DFT results

C5H5I3Zr [P21/m], at 1.5 GPa by LDA => calculated smallest direct gap 2.262 eV
tetragonal Y4RuCo [I422, tetragonal], lattice fixed to that of Sc4RuCo by HSE03 => lowest optical phonon at the zone centre (negative if imaginary) 93.38 cm⁻¹
triclinic Y5TaWO12 [P-1, triclinic], (02-1) surface by r2SCAN => surface ionization energy 3.40 eV
CsAg3S2 [P-3m1] by r2SCAN => shear modulus 7 GPa, Young's modulus 18 GPa
monoclinic Ca7Mg3 [C2/m, monoclinic] by r2SCAN => elastic constant (C46) 0.2 GPa
Bi4Po2O9Br2 [P4mm] by HSE06 => calculated least direct gap 3.09 eV, calculated band gap with spin-orbit coupling 2.53 eV, calculated least direct gap with spin-orbit coupling 2.88 eV
L21 Au2HfIn by PBEsol with spin–orbit coupling => resistivity rise at 300 K 0.34 % per K, resistivity at 77 K 5.0 μΩ cm, resistivity of 8nm wire along best of three axes at 300 K 35 μΩ cm, current weighted mean free path at 300 K 6.6 nm, Drude lifetime at 300 K 7.3 fs, electronic thermal conductivity by Wiedemann Franz at 300 K 34 W/(m K)
Ca2ScAu2 [P4/mbm] by r2SCAN => states at the Fermi level 0.69 per eV per atom
orthorhombic In4Se3 (tetraindium triselenide) [Pnnm, orthorhombic], nitrogen substituting for selenium, 4g site at (0.35, 0.1, 0), under growth conditions most favorable to the defect by r²SCAN+rVV10 with HSE06 band edges => formation energy with Fermi level in mid gap 1.57 eV
F-43m DyNiSb(110) on I-42d CuGaS2(110) by r²SCAN+rVV10 => work of separation 1.43 J/m², shortest distance across 2.26 Å, interface dipole -1.34 eV
rhombohedral Ba2SeS [R-3m, rhombohedral], hydrogen interstitial, optimal growth conditions for forming the defect by r²SCAN+rVV10 with HSE06 band edges => formation energy with Fermi level at valence band top (charge +1) -0.06 eV, formation energy with Fermi level at valence band top (charge -1) 3.58 eV
tetragonal TiSn2O4 [P4_2/mbc, tetragonal] by HSE06 => calculated band gap 1.95 eV; vs measured: band gap 1.5 eV (powder, surface photovoltage spectroscopy)